| Formula | Symmetry | measured | Functional | Result |
|---|---|---|---|---|
| tetragonal CuMg₂AlSe₄ | #121 | - | r2SCAN | shear modulus 22.1 GPa; Young's modulus 58.8 GPa; Poisson ratio 0.33; density 3.95 g/cm³; hydrostatic bulk modulus 58.4 GPa; universal anisotropy index 0.82 |
| Mo2CrPd8 | C2/m | - | r2SCAN | shear modulus 79.1 GPa; Young's modulus 209 GPa; Poisson ratio 0.32; density 11.1 g/cm³; hydrostatic bulk modulus 192 GPa; universal anisotropy index 0.75 |
| SrSn3O7 | P-1 | - | r2SCAN | shear modulus 56 GPa; Young's modulus 149 GPa |
| triclinic Ca(PF₆)F | #2 | - | r2SCAN | shear modulus 17.4 GPa; Young's modulus 46.1 GPa; Poisson ratio 0.33; density 3.19 g/cm³; hydrostatic bulk modulus 41.3 GPa; universal anisotropy index 6.2 |
| tetragonal Y₅Cu₄Zn | #123 | - | r2SCAN | shear modulus 36.6 GPa; Young's modulus 94.0 GPa; Poisson ratio 0.28; density 6.01 g/cm³; hydrostatic bulk modulus 72.9 GPa; universal anisotropy index 0.03 |
| spinel MgIn₂S₄ | - | - | r2SCAN | shear modulus 28 GPa; Young's modulus 73 GPa |
| orthorhombic HfBi₂ | #58 | - | r²SCAN+rVV10 | shear modulus 43 GPa; Young's modulus 110 GPa |
| hexagonal Zr₆AgTe₂ | #189 | - | r2SCAN | shear modulus 51.1 GPa; Young's modulus 134 GPa; Poisson ratio 0.31; density 7.54 g/cm³; hydrostatic bulk modulus 116 GPa; universal anisotropy index 0.06 |
| orthorhombic Sr₂CuGe₃ | #69 | - | r2SCAN | shear modulus 45.9 GPa; Young's modulus 109 GPa; Poisson ratio 0.19; density 5.29 g/cm³; hydrostatic bulk modulus 56.5 GPa; universal anisotropy index 0.40 |
| La2Ir3GaAl4 | P-4m2 | - | r2SCAN | shear modulus 24.3 GPa; Young's modulus 68.3 GPa; Poisson ratio 0.41; density 8.94 g/cm³; hydrostatic bulk modulus 121 GPa; universal anisotropy index 1.3 |
| Heusler Pd₂HfAl | - | - | r2SCAN | shear modulus 22 GPa; Young's modulus 63 GPa |
| cubic OsIrAl₂ | #225 | - | r2SCAN | shear modulus 142 GPa; Young's modulus 360 GPa |
| tetragonal Zn₂SiSe₄ | #121 | - | r²SCAN+rVV10 | shear modulus 25 GPa; Young's modulus 64 GPa |
| Ga2Se3 | P6122 | Ga2Se3 (Cc): bulk modulus = 51 GPa (powder, high-pressure X-ray diffraction); Ga2Se3 (F-43m): Young's modulus = 60.5 GPa (Berkovich nanoindentation) | r²SCAN+rVV10 | shear modulus 22.8 GPa; Young's modulus 57.0 GPa; Poisson ratio 0.25; density 5.04 g/cm³; hydrostatic bulk modulus 36.8 GPa; universal anisotropy index 0.21 |
| monoclinic Li₄Cr₂Ti₃V₃O₁₆ | #8 | - | r²SCAN+U | shear modulus 79 GPa; Young's modulus 202 GPa |
| monoclinic Sn₆Te₃Se₂S | #12 | - | r²SCAN+rVV10 | shear modulus 31.4 GPa; Young's modulus 78.3 GPa; Poisson ratio 0.25; density 6.20 g/cm³; hydrostatic bulk modulus 51.5 GPa; universal anisotropy index 2.2 |
| trigonal Ni₂PdTe₆ | #162 | - | r²SCAN+rVV10 | shear modulus 27.3 GPa; Young's modulus 70.7 GPa; Poisson ratio 0.30; density 7.84 g/cm³; hydrostatic bulk modulus 52.2 GPa; universal anisotropy index 1.7 |
| tetragonal Ta₉VO₂₅ | #82 | - | r2SCAN | shear modulus 83 GPa; Young's modulus 216 GPa |
| tetragonal La₄TaN₅ | #79 | - | r2SCAN | shear modulus 69 GPa; Young's modulus 174 GPa |
| monoclinic Ag₂As₃ | #12 | - | r2SCAN | shear modulus 15.1 GPa; Young's modulus 41.9 GPa; Poisson ratio 0.39; density 6.36 g/cm³; hydrostatic bulk modulus 58.7 GPa; universal anisotropy index 6.5 |
| monoclinic BaSe₂S | #4 | - | r²SCAN+rVV10 | shear modulus 25 GPa; Young's modulus 62 GPa |
| orthorhombic La₄SnP₂ | #63 | - | r²SCAN+rVV10 | shear modulus 27.6 GPa; Young's modulus 71.8 GPa; Poisson ratio 0.30; density 5.56 g/cm³; hydrostatic bulk modulus 59.4 GPa; universal anisotropy index 0.68 |
| C10H18CdN4O8 | C2/m | - | r²SCAN+rVV10 | shear modulus 8.6 GPa; Young's modulus 23.1 GPa; Poisson ratio 0.34; density 2.00 g/cm³; hydrostatic bulk modulus 19.9 GPa; universal anisotropy index 18 |
| orthorhombic Ni₉GaB₈ | #63 | - | r2SCAN | shear modulus 98.4 GPa; Young's modulus 261 GPa; Poisson ratio 0.33; density 7.46 g/cm³; hydrostatic bulk modulus 251 GPa; universal anisotropy index 0.11 |